DFT results

Ti3PbO7 (#11), In(Ti) (site 3 of 3), site fraction 1/12 by DFT-HSE06 (remark: doubtful) => calculated widest gap near the Fermi level 2.748 eV, net spin moment of the cell 0.500 μB, largest spin moment on one atom 0.053 μB
Na2Ba2UO2S4 (P-1), neutral Ba interstitial, 44-atom cell by DFT-HSE06 (remark: doubtful) => calculated widest gap near the Fermi level 1.565 eV
wurtz-stannite AgCd2GaSe4 (Pmn21), neutral Ag vacancy, 32-atom cell by DFT-r2SCAN => calculated widest gap near the Fermi level 1.192 eV, calculated gap between filled and empty levels 0.000 eV; vs observed: undoped AgCd2GaSe4 (Pmn21): band gap = 1.7 eV (293 K, optical absorption edge)
Cr2MnSe4 (#227), neutral O(i), 28-atom simulation cell by DFT-r2SCAN => calculated widest gap near the Fermi level 0.514 eV, calculated gap between filled and empty levels 0.514 eV
In2Ag2S3Te (#5), As(Te), x_As = 20% by DFT-HSE06 => calculated widest gap near the Fermi level 0.719 eV, calculated gap between filled and empty levels 0.719 eV, net spin moment of the cell 1 μB, largest spin moment on one atom 0.379 μB
Bi2AuK5 (#166), neutral K(Au), 32-atom simulation cell by optPBE-vdW (remark: doubtful) => calculated widest gap near the Fermi level 0.312 eV, calculated gap between filled and empty levels 0.312 eV